Task: estimate the r2SCAN meta-GGA result for NbGa3Sr3Si2O14 in P321 (calculated at 600 K).
Answer: lattice thermal conductivity within one 100 nm grain (a) 1.1 W/(m K), lattice thermal conductivity within one 100 nm grain (b) 1.1 W/(m K) and lattice thermal conductivity within one 100 nm grain (c) 1.4 W/(m K)

Task: estimate the HSE06 hybrid DFT result for a missing Ti atom in TiMg3BaN4 in Cm.
Answer: transition level above valence band (-2/-3) 1.63 eV, transition level below conduction band (-2/-3) 1.70 eV, transition level above valence band (-3/-4) 2.40 eV and transition level below conduction band (-3/-4) 0.93 eV

Q: What does r2SCAN meta-GGA give for Sn13Fe2 in P-1?
A: The nearest neighbours (Fe–Sn) is 2.46 Å and the nearest neighbours (Sn–Sn) is 2.89 Å.

Q: What does r2SCAN shifted to the HSE06 gap give for NbZrO4F in P2221?
A: The refractive index at 589 nm (along a) is 2.00, the refractive index at 589 nm (along b) is 2.14 and the refractive index at 589 nm (along c) is 2.03.

Q: What does SevenNet-0 (machine-learned potential) give for Al3PtTa2 in P3m1 (remark: doubtful: it relaxed to a cell whose proportions differ from the given one's by over 8%)?
A: The shear modulus (Hill average) is 9.17 GPa, the Young's modulus (Hill average) is 26.93 GPa, the elastic constant C11 is 139.1 GPa, the elastic constant C12 is 134.8 GPa, the elastic constant C13 is 131.8 GPa and the elastic constant C33 is 239.2 GPa.

Task: estimate the r2SCAN + spin-orbit coupling result for holes in TiFeCoGa in F-43m (remark: The undoped crystal's own electrons and holes change the coefficient by 10 μV/K or more up to 10¹⁹ per cm³ at 300 K, up to 10²⁰ at 600 K and up to 10²⁰ at 900 K, and the second set's often at heavier doping and lower temperature too. Those values hang on the gap, and on giving electrons and holes the same relaxation time. HSE06 gives these bands a gap of 1.01 eV).
Answer: highest power factor over relaxation time (with a coefficient of at least 100 microvolt per K, 600 K) 14 ×10¹⁰ W/(m K² s)

Q: What does DFT (PBE) give for wurtzite MgTe?
A: The formation energy is -0.88 eV per atom.
As measured, it has a formation enthalpy of -208 kJ/mol (wurtzite (B4), 298 K).

Q: What does r2SCAN meta-GGA give for Ca2Pd4Bi3 in Cmce?
A: The volume is 22.6 Å³ per atom.

Q: What does r2SCAN+rVV10 give for I4/mmm NbPd3 (112)/P63/mmc Mg (10-10), coincidence cell 4?
A: The work of separation is 2.73 J/m², the shortest distance across is 2.46 Å and the contact potential is 1.37 eV.

Task: estimate the r2SCAN+rVV10 result for amorphous Al78Hf12Sr10 oxide (remark: a learned potential made the glass; this method failed its lab check; its conductivities tend to be low).
Answer: Allen-Feldman thermal conductivity at 300 K 1.02 W/(m K) and thermal diffusivity at 300 K 0.439 mm²/s

Q: What does r2SCAN meta-GGA give for CrVB2 in Amm2?
A: The mean interband ε2 from 800 to 2500 nm is 35.

Q: What does r2SCAN + spin-orbit coupling give for Cu5CsSe3 in Pmma?
A: The valence spin splitting is 0.00 meV, the valence spin splitting coefficient α is 0.00 eV Å, the conduction spin splitting is 0.00 meV and the conduction spin splitting coefficient α is 0.00 eV Å.

Task: estimate the r2SCAN meta-GGA result for SnNb6Sb in Amm2.
Answer: states at the Fermi level per eV per atom of its element (Nb 4d) 0.62, states at the Fermi level per eV per atom of its element (Sn 5s) 0.014, states at the Fermi level per eV per atom of its element (Sn 5p) 0.21, states at the Fermi level per eV per atom of its element (Sb 5s) 0.015 and states at the Fermi level per eV per atom of its element (Sb 5p) 0.15

Q: What does r2SCAN+U give for NbTi2O6 in P-31m?
A: The elastic constant (C11) is 406 GPa, the elastic constant (C12) is 165 GPa, the elastic constant (C13) is 172 GPa, the elastic constant (C33) is 338 GPa, the elastic constant (C44) is 172 GPa and the elastic constant (C15) is -7.4 GPa.

Q: What does r2SCAN meta-GGA give for AlTi3Zr2 in P-62c?
A: The nearest neighbours (Ti–Ti) is 2.74 Å, the nearest neighbours (Ti–Al) is 2.85 Å and the nearest neighbours (Zr–Ti) is 3.01 Å.

Q: What does PBE0 give for Ga on Mg's site next to N on O's site in MgO in Fm-3m?
A: The transition level above valence band (+2/+1) is 0.75 eV, the transition level above valence band (+1/0) is 1.97 eV and the transition level above valence band (0/-2) is 6.72 eV.

Task: estimate the r2SCAN, against HSE06's band edges result for H in an interstitial position in ordered Mg0.25Zn0.75Te in P-43m.
Answer: defect's donor level, below the conduction-band bottom 1.17 eV, defect's acceptor level, above the valence-band top 1.14 eV, defect's deepest level, from the nearer band edge 1.14 eV and formation energy of interstitial H⁺ at the valence-band top 0.98 eV

Q: What does r2SCAN meta-GGA give for the Mössbauer signal from 121Sb nuclei in Mg5Y6Sb in Cmmm?
A: The isomer shift against InSb (Sb) is 1.26 mm/s, the quadrupole coupling (Sb) is -1.21 mm/s, the field gradient Vzz (Sb) is 2.77 ×10²¹ V/m² and the field gradient's asymmetry (Sb) is 0.40.

Q: What does r2SCAN meta-GGA give for HfCd2PbO6 in P21/c?
A: The bulk modulus is 169 GPa.

Q: What does SOGGA11 give for MgNbTi2 in P4/mmm?
A: The lowest optical phonon at the zone centre (negative if imaginary) is 141.2 cm⁻¹.

Task: estimate the r2SCAN meta-GGA result for La2PH3 in P-3m1.
Answer: distance to the next valence band 0.32 eV

Task: estimate the r2SCAN meta-GGA result for orthorhombic CdCu2GeS4.
Answer: refractive indices for light polarised (along a) 2.721, refractive indices for light polarised (along b) 2.821 and refractive indices for light polarised (along c) 2.844

Task: estimate the G₀W₀@HSE06 result for TlCd5O(OH)6F5 in P1.
Answer: least direct gap by G0W0 from HSE06 4.27 eV and excess of the least direct gap over the band gap by G0W0 from HSE06 0.21 eV

Q: What does r2SCAN + spin-orbit coupling give for MnCo3 in P4/mmm?
A: The spin magnetisation is 2.28 T.
When Co0.75Mn0.25 (alloy, Fm-3m) is measured, the saturation moment per atom is 0.5 μB (magnetisation).